With r²SCAN, we obtain for orthorhombic MoP2V (space group Imm2) an energy above the convex hull of 22 meV/atom, a cohesion energy of 5.06 eV/atom, a density of states at the Fermi level of 0.50 per eV per atom, a bare Sommerfeld coefficient of 4.72 mJ/(mol K²) and a density of 6.28 g/cc.
With PBEsol, we obtain for half-Heusler TiPtSn (space group F-43m) a mean linear expansion coefficient α at 300 K of 7.234 10⁻⁶/K, an average Grüneisen parameter at 300 K of 1.649, a C_p at 300 K of 71.10 J/(mol K) and an entropy at 298.15 K of 99.12 J/(mol K).
In the lab, TiB (Pnma) shows a Sommerfeld coefficient of 2.96 mJ/(mol K²). With PBEsol+DMFT, we obtain for tetragonal titanium monoboride (TiB) (space group I41/amd) a γ of 2.524 mJ/(mol K²).
With r²SCAN, we obtain for PbYCuS3 (space group Pnma) a S_vib(50 K) of 36.0 J/(mol K), a S_vib(100 K) of 86.4 J/(mol K), a S_vib(200 K) of 166.2 J/(mol K), a S_vib(298 K) of 220.8 J/(mol K), a S_vib(600 K) of 321.6 J/(mol K) and a S_vib(1000 K) of 397.8 J/(mol K).
With harmonic phonons (r2SCAN, with PBEsol+U's Born charges), we obtain for MnTaO4 (space group P-1) an upper-to-lower edge frequency ratio of the lowest phonon band gap (r2SCAN, 1 if no gap) of 1.01, a ZPVE (r²SCAN) of 70.7 meV/atom, a r2SCAN vibrational entropy at 298 K of 106.8 J/(mol K) and a C_V(298 K) from r2SCAN harmonic phonons of 111.6 J/(mol K).
Measurements on CoSi (P213) find a Sommerfeld coefficient of 1 mJ/(mol K²) (at a low temperature, from the heat capacity, on a single crystal). Calculations on B20 CoSi (space group P213) (double counting: fixed, bands: pbesol, kelvin: 600) with PBEsol+DMFT at 600 K with a fixed double counting, paramagnetic yield an energy gap from paramagnetic DMFT of 0.0 eV, a DMFT quasiparticle mass enhancement m*/m_b of 1.30, a Sommerfeld constant per formula unit calculated within DMFT of 1.0 mJ/(mol K²), a largest persistent on-site moment along one axis in the paramagnetic DMFT solution of 0.10 μ_B and a maximum instantaneous local moment along a single axis (DMFT) of 1.32 μ_B.
With r2SCAN+rVV10, we obtain for amorphous Si50La39Zr11 oxide (remark: a learned potential made the glass) a phonon entropy at 300 K of 2.30 k_B per atom and an E_ZPE of 80.8 meV/atom.
With r2SCAN+rVV10, we obtain for monoclinic As2Hg (space group C2/m) an energy above the convex hull of 18 meV/atom, a cohesion energy of 2.27 eV/atom, a density of states at the Fermi level of 0.11 per eV per atom, a bare Sommerfeld coefficient of 0.75 mJ/(mol K²), a density of 8.06 g/cc and a formation enthalpy with spin-orbit coupling of 0.010 eV/atom.
Calculations on monoclinic Cs2K2O4Ru (space group C2/m) with r²SCAN yield a S_vib(50 K) of 45.0 J/(mol K), a S_vib(100 K) of 117.0 J/(mol K), a S_vib(200 K) of 224.1 J/(mol K), a S_vib(298 K) of 298.8 J/(mol K), a S_vib(600 K) of 443.7 J/(mol K) and a S_vib(1000 K) of 556.2 J/(mol K).
With r²SCAN, we obtain for cubic CmPd3 (space group Pm-3m) an energy above the convex hull of 0.0 meV/atom, a cohesion energy of 4.85 eV/atom, a density of states at the Fermi level of 0.25 per eV per atom, a bare Sommerfeld coefficient of 0.71 ×10⁻⁴ k_B/K per atom, a density of 13.26 g/cc and a net magnetisation of 0.00 μB per formula unit.
With r²SCAN, we obtain for tetragonal AuGe3La2Rh4 (space group P-4m2) an energy above the convex hull of 87 meV/atom, a cohesion energy of 5.30 eV/atom, a density of states at the Fermi level of 0.49 per eV per atom, a bare Sommerfeld coefficient of 11.6 mJ/(mol K²), a density of 9.65 g/cc and a formation enthalpy with spin-orbit coupling of -0.836 eV/atom.
Calculations on V2In (space group I4/mmm) with PBEsol+DMFT yield a γ of 6.894 mJ/(mol K²).
Calculations on SrGa4Al2 (space group Immm) with r²SCAN yield an energy above the convex hull of 78 meV/atom, a cohesion energy of 3.17 eV/atom, a density of states at the Fermi level of 0.29 per eV per atom, a bare Sommerfeld coefficient of 4.83 mJ/(mol K²) and a density of 4.81 g/cc.
With r2SCAN+rVV10, we obtain for amorphous Sn80In12Si8 oxide (remark: a learned potential made the glass) a phonon entropy at 300 K of 2.33 k_B per atom and an E_ZPE of 71.0 meV/atom.
With r2SCAN+rVV10, we obtain for monoclinic Nb2NiS2Se4 (space group C2/m) an energy above the convex hull of 22 meV/atom, a cohesion energy of 4.79 eV/atom, a density of states at the Fermi level of 0.16 per eV per atom, a bare Sommerfeld coefficient of 3.51 mJ/(mol K²) and a density of 5.58 g/cc.
Calculations on tetragonal CdMg4Ti2Zn (space group P4/mmm) (superlattice with 1/1 periodicity) with PBEsol+DMFT (remark: not the ground state) yield a γ of 36.512 mJ/(mol K²).